Computed values

[PBEsol] Ni4Pt4Cu (I4/mmm, #139): calculated bandgap = 0.00 eV
[BEEF-vdW] RuO2 (Pa-3, #205): calculated bandgap = 0.00 eV; vs lab value: RuO2 (rutile, P42/mnm): band gap 0 eV (metallic, no gap)
[N12-SX] RhIn2 (P4/mmm): calculated bandgap = 0.00 eV
[PBEsol] (100) Ti2Au3 surface (P4/nmm, #129), 6.7 Å film: calculated bandgap = 0.00 eV
[MS-B86bl] Mg3PdZn (C2/m, #12): calculated bandgap = 0.00 eV
[LDA] chalcopyrite CdSiP2: calculated bandgap = 1.24 eV; vs lab value: band gap 2.2 eV
[r2SCAN] CrTa2O6 (P42/mnm, #136): calculated bandgap = 0.26 eV
[r2SCAN] PdTe5 (C2/m), +2% biaxial strain in the (001) plane: calculated bandgap = 0.00 eV